When GeTe (R3m) is measured, the hole mass is 0.3 m_e (2e+20 carriers per cm³, density-of-states), the shear modulus is 23.4 GPa (ultrasonic pulse-echo time of flight) and the Young's modulus is 50.9 GPa (resonant ultrasound spectroscopy at room temperature). We ran DFT-PBEsol on α-GeTe [R3m] and found that its reciprocal of the direction-averaged inverse hole effective mass is 0.127 m₀, its arithmetic mean of the Voigt and Reuss shear moduli is 33.11 GPa, its aggregate Young's modulus Y (VRH) is 79.46 GPa, its elastic stiffness coefficient c11 is 106.0 GPa and its elastic stiffness coefficient c12 is 18.34 GPa. When alpha-LiH2N [I-4] (at 4 GPa) is calculated with DFT-PBEsol (remark: doubtful), the reciprocal of the direction-averaged inverse hole effective mass is 3.433 m₀. When TiSi3C4 [P-4m2] (-1% (001) biaxial strain) is calculated with DFT-PBEsol, the reciprocal of the direction-averaged inverse hole effective mass is 0.641 m₀, the arithmetic mean of the Voigt and Reuss shear moduli is 88.24 GPa, the aggregate Young's modulus Y (VRH) is 232.9 GPa, the elastic stiffness coefficient c11 is 451.8 GPa and the elastic stiffness coefficient c12 is 44.65 GPa. Measurements on unstrained CdS (P63mc) find a hole mass of 0.8 m_e (300 K). We ran DFT-PBE on zinc-blende CdS [F-43m] (-1.2% biaxial strain in the (001) plane) and found that its reciprocal of the direction-averaged inverse hole effective mass is 0.287 m₀, its strain energy is 1.212 meV atom⁻¹ and its mean in-plane stress (negative in compression) is -0.583 GPa. We ran DFT-PBEsol on ordered Sn0.75Si0.25O2 [C2/m] (+1% (001) biaxial strain) and found that its reciprocal of the direction-averaged inverse hole effective mass is 1.472 m₀, its strain energy is 1.915 meV atom⁻¹ and its mean in-plane stress (negative in compression) is 3.000 GPa. We ran DFT-PBEsol on cristobalite-type BAsO4 (under an applied pressure of 9 GPa) and found that its reciprocal of the direction-averaged inverse hole effective mass is 2.627 m₀, its arithmetic mean of the Voigt and Reuss shear moduli is 44.14 GPa, its aggregate Young's modulus Y (VRH) is 112.9 GPa, its elastic stiffness coefficient c11 is 143.2 GPa and its elastic stiffness coefficient c12 is 16.09 GPa. When Li2BaTa2O7 [I4/mmm] (uniaxially strained by +1.5% along [110], zero transverse strain) is calculated with vdW-DF-cx, the reciprocal of the direction-averaged inverse hole effective mass is 1.422 m₀. When NaSbF6 [Fm-3m] ([111] axis strained uniaxially by +3%) is calculated with DFT-PBEsol (remark: doubtful), the reciprocal of the direction-averaged inverse hole effective mass is 5.159 m₀. We ran PBE+D3(BJ) on Na2HgO2 [I4/mmm] (-3% (001) biaxial strain) (remark: doubtful) and found that its reciprocal of the direction-averaged inverse hole effective mass is 1.826 m₀. We ran DFT (LDA) on ordered AlP0.5Sb0.5 [P-4m2] ([001] axis strained uniaxially by -0.75%) and found that its reciprocal of the direction-averaged inverse hole effective mass is 0.238 m₀, its strain energy is 0.286 meV atom⁻¹ and its σ (uniaxial, tension positive) is -0.499 GPa. When rock-salt LiCl [Fm-3m] is calculated with DFT-PBEsol (remark: doubtful), the reciprocal of the direction-averaged inverse hole effective mass is 1.116 m₀. We ran DFT-PBEsol on Ba2Sr2HfZr3O12 [P4mm] (remark: doubtful) and found that its reciprocal of the direction-averaged inverse hole effective mass is 1.196 m₀. We ran DFT (LDA) on ordered Zn0.5Cd0.5Se [P3m1] and found that its reciprocal of the direction-averaged inverse hole effective mass is 0.156 m₀. When rutile SnO2 [P42/mnm] (+2.25% biaxial strain in the (001) plane, other dimensions held) is calculated with DFT-PBEsol, the reciprocal of the direction-averaged inverse hole effective mass is 1.461 m₀, the strain energy is 13.22 meV atom⁻¹ and the mean in-plane stress (negative in compression) is 7.609 GPa. As measured, ZnS (F-43m) has a hole mass of 0.59 m_e (zincblende, 300 K). When sphalerite (ZnS) is calculated with AM05, the reciprocal of the direction-averaged inverse hole effective mass is 0.374 m₀. When ordered Ge0.5Si0.5O2 [I-4] is calculated with DFT-r2SCAN (remark: doubtful), the reciprocal of the direction-averaged inverse hole effective mass is 5.665 m₀.